First-principles data

crystal  symmetry  case  theory  result  measured
Pd₆ZrSc  Fm-3m, no. 225  -  r²SCAN, harmonic  edge wavenumber ratio ν_high/ν_low for the first gap in the r2SCAN lattice vibration spectrum (1 in the absence of a gap) 1; r2SCAN zero-point vibrational energy 27.3 meV per atom; r2SCAN vibrational entropy at 298 K 281.6 J/(mol K)  -
ZnMg₂As₂  P3m1, no. 156  element: Mg  r²SCAN+rVV10, harmonic  edge wavenumber ratio ν_high/ν_low for the first gap in the r2SCAN lattice vibration spectrum (1 in the absence of a gap) 1.07; r2SCAN zero-point vibrational energy 31.8 meV per atom; r2SCAN vibrational entropy at 298 K 166.5 J/(mol K); magnesium phonon band centre ωav (r2SCAN) 214 cm⁻¹; r²SCAN average force constant of magnesium 75 N/m; r2SCAN rms vibrational amplitude of Mg per Cartesian direction at 0 K 0.0628 angstrom  -
NbSi  Cmcm, no. 63  -  r²SCAN, harmonic  edge wavenumber ratio ν_high/ν_low for the first gap in the r2SCAN lattice vibration spectrum (1 in the absence of a gap) 1.37; r2SCAN zero-point vibrational energy 49.0 meV per atom; r2SCAN vibrational entropy at 298 K 47.6 J/(mol K)  -
Sr23Ca8YO32  P4/mmm  -  r²SCAN, harmonic  edge wavenumber ratio ν_high/ν_low for the first gap in the r2SCAN lattice vibration spectrum (1 in the absence of a gap) 1; r2SCAN zero-point vibrational energy 43.4 meV per atom; r2SCAN vibrational entropy at 298 K 1677 J/(mol K)  -
Al2Si2O7  C2/c  -  r²SCAN, harmonic  edge wavenumber ratio ν_high/ν_low for the first gap in the r2SCAN lattice vibration spectrum (1 in the absence of a gap) 1.06; r2SCAN zero-point vibrational energy 100.2 meV per atom; r2SCAN vibrational entropy at 298 K 132 J/(mol K)  Al2Si2O7 (metakaolinite): standard entropy 32.8 cal/(mol K) (298 K)
Mn₄B₄H  Pmm2, no. 25  -  r²SCAN, harmonic  edge wavenumber ratio ν_high/ν_low for the first gap in the r2SCAN lattice vibration spectrum (1 in the absence of a gap) 1.32; r2SCAN zero-point vibrational energy 92.9 meV per atom; r2SCAN vibrational entropy at 298 K 118.8 J/(mol K); harmonic ρc_v(298 K) from r2SCAN 3.45 MJ/(m³·K)  -
MoWB₂  Amm2, no. 38  -  r²SCAN, harmonic  edge wavenumber ratio ν_high/ν_low for the first gap in the r2SCAN lattice vibration spectrum (1 in the absence of a gap) 1.83; r2SCAN zero-point vibrational energy 70.3 meV per atom; r2SCAN vibrational entropy at 298 K 73.6 J/(mol K)  -
MgSiO₃ post-perovskite  -  -  r²SCAN, harmonic  edge wavenumber ratio ν_high/ν_low for the first gap in the r2SCAN lattice vibration spectrum (1 in the absence of a gap) 1; r2SCAN zero-point vibrational energy 90.9 meV per atom; r2SCAN vibrational entropy at 298 K 56.5 J/(mol K)  MgSiO3 (Pbca): standard entropy 66.25 J/(mol K) (298.15 K, evaluated compilation)
ThB₄  P4/mbm, no. 127  element: Th  r²SCAN, harmonic  edge wavenumber ratio ν_high/ν_low for the first gap in the r2SCAN lattice vibration spectrum (1 in the absence of a gap) 1.98; r2SCAN zero-point vibrational energy 96.9 meV per atom; r2SCAN vibrational entropy at 298 K 67.0 J/(mol K); thorium phonon band centre ωav (r2SCAN) 118 cm⁻¹; r²SCAN average force constant of thorium 212 N/m; r2SCAN rms vibrational amplitude of Th per Cartesian direction at 0 K 0.0255 angstrom  -
Y3Pd4  R-3  -  r²SCAN, harmonic  edge wavenumber ratio ν_high/ν_low for the first gap in the r2SCAN lattice vibration spectrum (1 in the absence of a gap) 1; r2SCAN zero-point vibrational energy 20.3 meV per atom; r2SCAN vibrational entropy at 298 K 303.8 J/(mol K)  -
rock-salt ScSe  Fm-3m  -  r²SCAN, harmonic  edge wavenumber ratio ν_high/ν_low for the first gap in the r2SCAN lattice vibration spectrum (1 in the absence of a gap) 1; r2SCAN zero-point vibrational energy 28.6 meV per atom; r2SCAN vibrational entropy at 298 K 70.8 J/(mol K)  -
AlCoSi  F-43m, no. 216  -  r²SCAN, harmonic  edge wavenumber ratio ν_high/ν_low for the first gap in the r2SCAN lattice vibration spectrum (1 in the absence of a gap) 1; r2SCAN zero-point vibrational energy 46.6 meV per atom; r2SCAN vibrational entropy at 298 K 71.7 J/(mol K)  -